DFT results

| Compound | Space group | Case | Method | Result | observed |
|---|---|---|---|---|---|
| ordered K0.25Na0.75F | Pm-3m | - | GGA-PBEsol | mean linear thermal expansion coefficient at 300 K 39.67 10⁻⁶/K; mean Grüneisen parameter at 300 K 1.909; heat capacity at constant pressure at 300 K 49.46 J/(mol K); entropy at 298.15 K 61.86 J/(mol K) | - |
| Ca2O4Si | Pna21 | - | a learned potential, harmonic, on a structure that the potential relaxed and DFT didn't | zero-point energy by a learned potential 77.1 meV per atom; vibrational entropy at 298 K by a learned potential 124.6 J/(mol K) | Ca2O4Si (phase not stated): standard entropy 120.6 J/(mol K) (298 K) |
| F7MgMnSb | P1 | - | PET-OMat, harmonic (on a structure that the potential relaxed and DFT didn't) | ratio of the lowest phonon gap's upper edge to its lower (1 if there is no gap) by a learned potential 1; zero-point energy by a learned potential 46.7 meV per atom; vibrational entropy at 298 K by a learned potential 270 J/(mol K); harmonic heat capacity at 298 K by a learned potential 216 J/(mol K) | - |
| FO2Sb | Pnma | - | r2SCAN+rVV10, harmonic, at constant volume | harmonic heat capacity at 298 K by r2SCAN 73.6 J/(mol K) | - |
| nickeline (AsNi) | P63/mmc | - | GGA-PBEsol | lowest optical phonon at the zone centre (negative if imaginary) 114.0 cm⁻¹; mean linear thermal expansion coefficient at 300 K 12.20 10⁻⁶/K; thermal expansion coefficient across the c axis at 300 K 10.85 10⁻⁶/K; thermal expansion coefficient along the c axis at 300 K 14.89 10⁻⁶/K; mean Grüneisen parameter at 300 K 1.972; heat capacity at constant pressure at 300 K 48.76 J/(mol K) | - |
| BeBr3Li | C2/m | - | PBEsol, harmonic, at constant volume | harmonic heat capacity at 298 K by PBEsol 112.5 J/(mol K) | - |
| Tc2TiZr2 | I4mm | - | a learned potential, harmonic, on a structure that the potential relaxed and DFT didn't | ratio of the lowest phonon gap's upper edge to its lower (1 if there is no gap) by a learned potential 1; zero-point energy by a learned potential 31.4 meV per atom; vibrational entropy at 298 K by a learned potential 160.0 J/(mol K) | - |
| xenotime-type LuO4P | - | under 12 GPa | GGA-PBEsol | lowest optical phonon at the zone centre (negative if imaginary) 44.04 cm⁻¹; mean linear thermal expansion coefficient at 300 K 2.046 10⁻⁶/K; mean Grüneisen parameter at 300 K 0.526; heat capacity at constant pressure at 300 K 98.22 J/(mol K); entropy at 298.15 K 94.92 J/(mol K) | LuO4P (I41/amd) at ambient pressure: heat capacity 99.72 J/(mol K) (298.15 K, fit to adiabatic and drop calorimetry), standard entropy 99.72 J/(mol K) (298.15 K, adiabatic calorimetry); LuO4P (zircon, I41/amd) at ambient pressure: linear thermal expansion coefficient 6.2 10⁻⁶/K (293 to 1273 K, dilatometer) |